At the LDA level, cubic LiHfIrSi in F4̄3m shows a volume of 14.0 A^3/atom.
At the PET-MAD-S 1.6 (machine-learned potential) level, monoclinic ordered Ga₀.₈Al₀.₂Sb in Cm (uniaxial strain ε = -0.75% along [0001]) shows a volume of 28.9 A^3/atom.
At the LDA level, hexagonal zirconium(IV) sulfide in P6₃mc shows a volume of 21.2 A^3/atom.
At the r2SCAN level, trigonal AlAmTeO₆ in P3̄1c shows a volume of 12.5 A^3/atom.
At the PET-OMAD-S (machine-learned potential) level, triclinic Ag₂Si₄BiAs₅ in P1 shows a volume of 23.3 A^3/atom.
At the PBEsol level, orthorhombic MnFe₂Pd₂Ni₇ in Pmm2 (under biaxial strain of -1.5% in the (001) plane) shows a volume of 11.3 A^3/atom.
At the r2SCAN level, monoclinic Y₂NiSn₃ in Cm shows a volume of 23.2 A^3/atom.
According to r2SCAN, hexagonal titanium in P6₃/mmc has a volume of 17.4 A^3/atom. As measured, Ti (Im-3m) has a volume of 17.68 Å³/atom (298 K, diffraction).
At the PBEsol level, CrB-type nickel monoboride shows a volume of 7.8 A^3/atom. In experiments on NiB (Cmcm), the volume is 8.02 Å³/atom (diffraction).
At the r2SCAN level, orthorhombic MgCd₂Se₃ in Imm2 shows a volume of 27.9 A^3/atom.
At the SCAN0 level, orthorhombic cobalt arsenic sulfide in Pca2₁ shows a volume of 14.2 A^3/atom. Measurements on CoAsS (Pca21) find a volume of 14.49 Å³/atom (diffraction).
According to r2SCAN, ZnVO3 in C2/c (spins ferromagnetic) has a volume of 10.7 A^3/atom.
According to HSE06, fergusonite lutetium orthoniobate has a volume of 11.9 A^3/atom.
According to MACE-MPA-0 (machine-learned potential), monoclinic Cd₂VO₄ in C2/m has a volume of 14.0 A^3/atom.
According to OFR2, BaLa2Se3 in P-3m1 has a volume of 29.6 A^3/atom.
At the PBEsol level, orthorhombic SnMoGe₂ in Pmc2₁ shows a volume of 20.1 A^3/atom.
According to r2SCAN, tetragonal La₂MgCoAl in P4/mmm has a volume of 26.6 A^3/atom.
According to r2SCAN, hexagonal La₅Si₃O in P6₃/mcm has a volume of 25.9 A^3/atom.
At the r²SCAN+rVV10 level, monoclinic RbCuICl₆ in C2 shows a volume of 30.4 A^3/atom.
At the r²SCAN+rVV10 level, triclinic C₈H₁₃NO₇ in P1̄ shows a volume of 8.2 A^3/atom.
According to r2SCAN, tetragonal perovskite sodium tantalum oxide has a volume of 11.9 A^3/atom. In experiments on NaTaO3 (Pnma), the volume is 11.74 Å³/atom (diffraction).
At the r²SCAN+rVV10 level, tetragonal Na₅AuCl₄ in I4/mmm shows a volume of 22.5 A^3/atom.
According to HSE06, Ag2HgO2 in P43212 has a volume of 17.3 A^3/atom. Experiment gives it a volume of 16.05 Å³/atom (diffraction).
At the r2SCAN level, a random alloy of Gd0.75La1.25Sn2O7 in Fd-3m shows a volume of 13.7 A^3/atom.